Computed values

LaIr2 (Fd-3m) by DFT-PBEsol → wavenumber of the lowest-lying optical phonon at the Brillouin zone centre (negative if imaginary) 57.28 cm⁻¹, mean linear thermal expansivity at room temperature 7.843 ppm/K, Grüneisen constant γ at room temperature 2.090, Cp (300 K) 75.33 J/(mol K), entropy (298.15 K) 128.91 J/(mol K)
Pb2TmSbO6 (C2/c) by r²SCAN, harmonic, at constant volume → isochoric heat capacity at 298 K from r2SCAN harmonic lattice dynamics 206 J/(mol K)
Hf3TiN4 (Pm-3m) by DFT-PBEsol → mean linear thermal expansivity at room temperature 6.203 ppm/K, Grüneisen constant γ at room temperature 1.813, Cp (300 K) 158.96 J/(mol K), entropy (298.15 K) 165.20 J/(mol K)
w-boron nitride (BN), 4 GPa by PET-OMAD-S (machine-learned potential) → wavenumber of the lowest-lying optical phonon at the Brillouin zone centre (negative if imaginary) 446.7 cm⁻¹, mean linear thermal expansivity at room temperature 1.628 ppm/K, CTE perpendicular to c at room temperature 1.365 ppm/K, c-axis coefficient of thermal expansion (CTE) at room temperature 2.153 ppm/K, Grüneisen constant γ at room temperature 0.786, Cp (300 K) 16.788 J/(mol K) [observed: BN (w-BN (wurtzite), P63mc) at ambient pressure: heat capacity 16.51 J/(mol K) (300 K); BN (wurtzite, P63mc) at ambient pressure: linear thermal expansion coefficient 2.7 10⁻⁶/K (296 K), linear thermal expansion coefficient 2.3 10⁻⁶/K (in the basal plane, 300 K), linear thermal expansion coefficient 2.6 10⁻⁶/K (along c, 300 K)]
LiGdIrH6 (F-43m), element: H by PET-OMat, harmonic, on a structure that the potential relaxed and DFT didn't → upper edge divided by lower edge of the lowest-frequency gap in the phonon spectrum computed with a machine-learning force field (1 without a gap) 1.24, E_ZP (ML potential) 133.0 meV per atom, S_vib (298 K, MLIP) 148.5 J/(mol K), average vibrational frequency of H from a machine-learning potential 1011 cm⁻¹, mean force constant of H from a machine-learned potential 75 N/m, single-axis rms vibrational amplitude of hydrogen at 0 K with a machine learning interatomic potential 0.1501 Å
Rb4Br3Cl (Pm-3m) by DFT-PBEsol → average high-frequency dielectric constant 2.536, mean linear thermal expansivity at room temperature 40.18 ppm/K, Grüneisen constant γ at room temperature 1.665, Cp (300 K) 209.20 J/(mol K), entropy (298.15 K) 422.56 J/(mol K), directionally averaged long-wavelength refractive index 1.593
ZnGeN2 (R3m) by DFT-PBEsol → entropy (298.15 K) 71.52 J/(mol K)
Ti7C (R3m) by PBEsol, harmonic, at constant volume → harmonic C_v(298 K) from PBEsol 171.2 J/(mol K)
CaWO4 (I41/a) by PET-OMAD-S (machine-learned potential) → wavenumber of the lowest-lying optical phonon at the Brillouin zone centre (negative if imaginary) 72.18 cm⁻¹, mean linear thermal expansivity at room temperature 10.31 ppm/K, Grüneisen constant γ at room temperature 1.020, Cp (300 K) 115.02 J/(mol K), entropy (298.15 K) 131.64 J/(mol K) [observed: linear thermal expansion coefficient 14.1 10⁻⁶/K (scheelite, polycrystal, 298 to 1123 K, dilatometry), Grüneisen parameter 1.13 (tetragonal, 295 K, Hill average of measured adiabatic single-crystal elastic constants), heat capacity 116 J/(mol K) (scheelite, 292 to 323 K), standard entropy 30.2 cal/(mol K) (scheelite, 298 K)]
NaZr2Te3 (R3m) by PET-OMAD, harmonic (on a structure that the potential relaxed and DFT didn't) → upper edge divided by lower edge of the lowest-frequency gap in the phonon spectrum computed with a machine-learning force field (1 without a gap) 1, E_ZP (ML potential) 25.5 meV per atom, S_vib (298 K, MLIP) 226.2 J/(mol K), MLIP harmonic C_V(298 K) 143.4 J/(mol K)
Li8SeS3 (Pm-3m) by PET-OMAD-S (machine-learned potential) → mean linear thermal expansivity at room temperature 26.40 ppm/K, Grüneisen constant γ at room temperature 1.360, Cp (300 K) 262.1 J/(mol K), entropy (298.15 K) 257.5 J/(mol K)
ErCuSi (P63/mmc) by PBEsol, quasi-harmonic to first order, at constant pressure, with the electrons' part, if any → isobaric heat capacity C_p at room temperature (PBEsol) 70.8 J/(mol K)
In4P3Bi (I-42m) by PET-OMAD-S (machine-learned potential) → wavenumber of the lowest-lying optical phonon at the Brillouin zone centre (negative if imaginary) 45.00 cm⁻¹, mean linear thermal expansivity at room temperature 4.408 ppm/K, Grüneisen constant γ at room temperature 0.509, Cp (300 K) 186.00 J/(mol K), entropy (298.15 K) 297.60 J/(mol K)
CaIrSi3 (I4mm) by DFT-PBEsol → wavenumber of the lowest-lying optical phonon at the Brillouin zone centre (negative if imaginary) 139.8 cm⁻¹, mean linear thermal expansivity at room temperature 9.265 ppm/K, Grüneisen constant γ at room temperature 1.504, Cp (300 K) 114.10 J/(mol K), entropy (298.15 K) 138.15 J/(mol K)
Cs3CuTiS4 (P2/c) by a learned potential, harmonic, on a structure that the potential relaxed and DFT didn't → upper edge divided by lower edge of the lowest-frequency gap in the phonon spectrum computed with a machine-learning force field (1 without a gap) 1.14, E_ZP (ML potential) 30.2 meV per atom, S_vib (298 K, MLIP) 360.0 J/(mol K)
antifluorite lithium telluride (Li2Te) by r²SCAN, harmonic → r2SCAN vibrational entropy at 298 K 89.4 J/(mol K), min. cell-doubling phonon freq. (r2SCAN, imaginary as negative) 57 cm⁻¹, max. phonon frequency at q = 0 (r2SCAN, without NAC) 300 cm⁻¹, mean vibrational frequency from the r²SCAN functional 214 cm⁻¹, E_ZPE (r2SCAN) 39.7 meV per atom, softest unstable phonon frequency calculated with the r2SCAN functional (negative, or 0 if there is none) 0 cm⁻¹
B2 AlNi (Pm-3m) by PET-OMAD-S (machine-learned potential) → mean linear thermal expansivity at room temperature 13.90 ppm/K, Grüneisen constant γ at room temperature 2.050, Cp (300 K) 45.88 J/(mol K), entropy (298.15 K) 52.96 J/(mol K) [observed: linear thermal expansion coefficient 14.5 10⁻⁶/K (mean up to 600 C), heat capacity 45.9 J/(mol K) (300 K), standard entropy 54.1 J/(mol K) (cubic, 298 K)]
Zr5CuBi3 (P63/mcm) by a learned potential, quasi-harmonic to first order, at constant pressure, on a structure that the potential relaxed and DFT didn't → heat capacity at constant pressure at 300 K by a learned potential 219.6 J/(mol K)
KW2O6 (Fm-3m) by PBEsol, quasi-harmonic to first order, at constant pressure, with the electrons' part, if any → isobaric heat capacity C_p at room temperature (PBEsol) 172.8 J/(mol K)
Zr5NiPb3 (P63/mcm) by a learned potential, quasi-harmonic to first order, at constant pressure, on a structure that the potential relaxed and DFT didn't → heat capacity at constant pressure at 300 K by a learned potential 220.5 J/(mol K)
rock-salt calcium selenide (CaSe) (Fm-3m) by PET-OMAD-S (machine-learned potential) → mean linear thermal expansivity at room temperature 15.21 ppm/K, Grüneisen constant γ at room temperature 1.411, Cp (300 K) 48.56 J/(mol K), entropy (298.15 K) 70.80 J/(mol K) [observed: heat capacity 48.1 J/(mol K) (B1, 298.15 K), standard entropy 67 J/(mol K) (single crystal, 298 K)]
Y3CuAu2 (P-3m1) by PET-OMAD-S (machine-learned potential) → mean linear thermal expansivity at room temperature 13.58 ppm/K, Grüneisen constant γ at room temperature 1.838, Cp (300 K) 149.94 J/(mol K), entropy (298.15 K) 287.58 J/(mol K)
antifluorite sodium oxide (Na2O) by DFT-PBE → wavenumber of the lowest-lying optical phonon at the Brillouin zone centre (negative if imaginary) 231.2 cm⁻¹, mean linear thermal expansivity at room temperature 28.44 ppm/K, Grüneisen constant γ at room temperature 1.528, Cp (300 K) 69.90 J/(mol K), entropy (298.15 K) 77.46 J/(mol K) [observed: heat capacity 68.2 J/(mol K) (C1 type, 298 K), standard entropy 75.1 J/(mol K) (298 K)]
Li2HfWO6 (R3) by a learned potential, harmonic, at constant volume, on a structure that the potential relaxed and DFT didn't → MLIP harmonic C_V(298 K) 187 J/(mol K)